AsO4Sb in P21/m, #11 by HSE06+D3 => volume 14.5 Å³ per atom [measured: volume = 14.65 Å³/atom (diffraction)]
ClI7Li8 in Fm-3m, #225 by DFT (PBEsol) => volume 24.8 Å³ per atom
LiCa2Ir3 in R-3m by DFT (r2SCAN) => density 10.30 g/cm³, cohesive energy 4.97 eV/atom, states at Fermi level 0.45 per eV per atom
B2HNO2 in Cc, #9 by hybrid DFT (HSE06) => energy of formation -1.74 eV per atom
C2HfNb in P4/mmm, #123 by DFT (PBEsol) => density of states within about 0.4 eV of the Fermi level 0.292 states/eV per atom, shear modulus (Hill average) 207.1 GPa, Young's modulus (Hill average) 501.2 GPa, highest zone-centre vibration of the computed cell 629.4 cm⁻¹, Poisson's ratio (Hill average) 0.210, longitudinal speed of sound in a polycrystal 7.291 km/s
B2W7 (010) surface in Cmmm, #65 by RPBE (remark: on (010), nearest to B and W) => barrier to splitting gaseous N2 in RPBE 1.49 eV
B3 magnesium selenide by DFT (PBEsol) => Poisson's ratio (Hill average) 0.358, longitudinal speed of sound in a polycrystal 4.550 km/s, transverse speed of sound in a polycrystal 2.139 km/s, elastic Debye temperature 241.4 K
AlIn2P2Sb in I-4m2, #119 by DFT (PBEsol) => mean electron mass 0.06 electron masses
Al2Ge2Y in P-3m1, #164 by DFT (PBEsol) => phonon-limited resistivity at 300 K along the best direction 11.58 μΩ cm, ratio of the highest to the lowest resistivity by direction 8.31, phonon-limited resistivity at 77 K by Ziman's formula 2.60 μΩ cm, rise of the phonon-limited resistivity with temperature at 300 K 0.37 % per K, Drude lifetime of the electrons at 300 K 13.3 fs, plasma energy in PBEsol 4.74 eV
FRbSZn in P63mc, #186 by the Bethe-Salpeter equation (on r2SCAN's bands) => binding energy of the lowest singlet exciton by the Bethe-Salpeter equation 0.362 eV, height of the first bright exciton above the lowest singlet 0.000 meV, separation of the lowest singlet from the first that isn't dark 0.000 meV, height of the lowest singlet exciton above the lowest triplet 48.4 meV
Ga3Zr2 in Immm, #71, without spin polarization by DFT (r2SCAN) => density 7.08 g/cm³, cohesive energy 4.62 eV/atom, states at Fermi level 0.42 per eV per atom
Li2MnSe2 in Pmma by r2SCAN+rVV10 => volume 20.9 Å³ per atom
211 MAX phase AlCNb2, (10-10) in-plane biaxial strain of -4.5% by DFT (PBEsol) => lattice constant c 13.22 Å, density 6.903 g/cm³, mean distance to the nearest neighbour 2.282 Å, shortest distance from Nb to its first shell of neighbours 2.129 Å, longest distance from Nb to its first shell of neighbours 2.190 Å, strain normal to the (10-10) plane 3.559 % [measured: unstrained AlCNb2 (P63/mmc): a = 3.107, c = 13.888 Å (X-ray diffraction), density = 6.44 g/cm³ (ceramic)]
Au2CuIn in P3m1, #156 by DFT (PBEsol) => calculated band gap 0.00 eV
HfO6Sr2Zr in C2/m, #12 by HSE06@PBE => calculated smallest direct gap 5.786 eV
Cs3As5O9 in P31m by r2SCAN+rVV10 => density 4.12 g/cm³, energy above competing phases -12 meV/atom, cohesive energy 4.12 eV/atom
CaO in P63/mmc by DFT (r2SCAN) => density 3.37 g/cm³, energy above competing phases 85 meV/atom [measured: CaO (Fm-3m): density = 3.3 g/cm³ (298 K)]
PdH (palladium hydride) in R3m, #160 by anisotropic Eliashberg theory in r2SCAN => superconducting temperature by anisotropic Eliashberg theory in r2SCAN 32.5 K [measured: PdH (NaCl type, Fm-3m): superconducting temperature = 9 K (approximate value)]
ClO3Rb in R3m, #160 by SevenNet-0 (machine-learned potential) => shear modulus (Hill average) 7.48 GPa, Young's modulus (Hill average) 19.37 GPa, elastic constant C11 36.94 GPa, elastic constant C12 15.71 GPa, elastic constant C13 11.71 GPa, elastic constant C33 13.31 GPa
Pb4Se7Sn3 in R-3m, #166, (0001) in-plane biaxial strain of +1% by MACE-MPA-0 (machine-learned potential) => energy relative to the unstrained cell 0.977 meV/atom, mean in-plane stress, positive in tension 0.535 GPa
F3O4RbRu2 in C2, #5 by r2SCAN+rVV10 => largest atomic moment 1.11 μB, magnetisation 0.00 T, lead of parallel spins over the best other order -230 meV per magnetic atom
KPd3In2 in P6/mmm by DFT (PBEsol) => density 7.83 g/cm³, states at Fermi level 0.46 per eV per atom
GeSi4Sn in P3m1, #156, +1.5% axial strain along [1-100] at fixed cross-section by DFT (LDA) => lowest optical phonon at the zone centre (negative if imaginary) 62.36 cm⁻¹
Ag3Au in Fm-3m, #225 by DFT (PBE) => volume 18.0 Å³ per atom